DFT results

Within PET-OMAD-S (machine-learned potential), LiNbWO6 [P-421m] is found to have a volume per atom of 11 Å3/atom. Experimentally, it has a volume of 11.29 Å³/atom (diffraction).
Tl4KF5 [I4/m] was studied in r²SCAN, where its volume per atom equals 21 Å3/atom.
Within r²SCAN+U, a chemically disordered alloy of LaTi0.375Ga0.625O3 [Pnma] is found to have a volume per atom of 12 Å3/atom.
Within r²SCAN+U, Ca2CoNbO6 [P21/c] is found to have a volume per atom of 11 Å3/atom.
ordered In0.375Ga0.625P0.25As0.75 [R3m] was studied in HSE, where its volume per atom equals 24 Å3/atom.
IrSbTe [P213] was studied in HSE, where its volume per atom equals 22 Å3/atom.
Mg4Sb2O9 [P-1] was studied in r²SCAN, where its volume per atom equals 11 Å3/atom.
ScAu2Sn [Fm-3m] was studied in r²SCAN, where its volume per atom equals 20 Å3/atom.
Within r²SCAN, ordered Mg0.2Cd0.8Se [I-4] is found to have a volume per atom of 28 Å3/atom.
InZn2Rh4Mg [P4/mmm] was studied in r²SCAN, where its volume per atom equals 14 Å3/atom.
InPdCa2 [R3m] was studied in r²SCAN+rVV10, where its volume per atom equals 26 Å3/atom.
AlZnCu [Imm2] was studied in r²SCAN, where its volume per atom equals 14 Å3/atom.
Co3Al [Fm-3m] was studied in r²SCAN, where its volume per atom equals 11 Å3/atom.
CsAlS2 [C2/c] was studied in r²SCAN+rVV10, where its volume per atom equals 30 Å3/atom.
Within r²SCAN, SnCu2 [P63/mmc] is found to have a volume per atom of 16 Å3/atom.
Within r²SCAN, Mn3Se4 [P-1] is found to have a volume per atom of 21 Å3/atom.